Curie-Weiss temperature: calculated and measured

### iseite (Mn2Mo3O8)
| source | value | notes |
|---|---|---|
| r2SCAN+U | -54 K | calculated |
| lab | -132.5 K | for Mn, from the magnetic susceptibility, on a polycrystal |

### MnAl2O4 spinel (Fd-3m)
| source | value | notes |
|---|---|---|
| r²SCAN | -158 K | calculated |
| lab | -139 K | by SQUID magnetometry, on a single crystal |
| lab | -150 K | spinel |
| lab | -143 K | spinel |

### CaCrF5 (C2/c)
| source | value | notes |
|---|---|---|
| r2SCAN+U | -6.6 K | calculated |
| lab | -28 K | powder, magnetic susceptibility |

### Rb2NaMnF6 (I4/mmm)
| source | value | notes |
|---|---|---|
| r2SCAN+U fit to orders | 1 K | calculated |
| r2SCAN+U | 1.3 K | calculated |
| lab | -8 K | powder, magnetic susceptibility |

### Mn3TeO6 (R-3)
| source | value | notes |
|---|---|---|
| r2SCAN+U | -79 K | calculated |
| lab | -120 K | - |
| lab | -125 K | Mg3TeO6 type, fit above about 100 K, magnetic susceptibility |

### 6H-RbNiF3
| source | value | notes |
|---|---|---|
| r2SCAN+U | -165 K | calculated |
| lab | -130 K | - |
| lab | -300 K | 6H, Curie-Weiss susceptibility fit |

### CoUO4 (Imma)
| source | value | notes |
|---|---|---|
| r2SCAN+U | 2.5 K | calculated |
| lab | -23 K | - |

### perovskite RbMnF3 (Pm-3m)
| source | value | notes |
|---|---|---|
| r2SCAN+U fit to orders | -116 K | calculated |
| r2SCAN+U | -116 K | calculated |
| lab | -136 K | - |

### GdMnO3 (Pnma)
| source | value | notes |
|---|---|---|
| r2SCAN+U | 1.8 K | calculated |
| lab | -34.4 K | orthorhombic perovskite, polycrystal, Curie-Weiss fit of susceptibility |

### rock-salt EuO
| source | value | notes |
|---|---|---|
| r2SCAN+U | 177 K | calculated |
| lab | 79 K | - |
| lab | 76 K | - |

### farringtonite-type Co3(PO4)2 (P21/c)
| source | value | notes |
|---|---|---|
| r2SCAN+U | -18 K | calculated |
| lab | -20 K | magnetic susceptibility |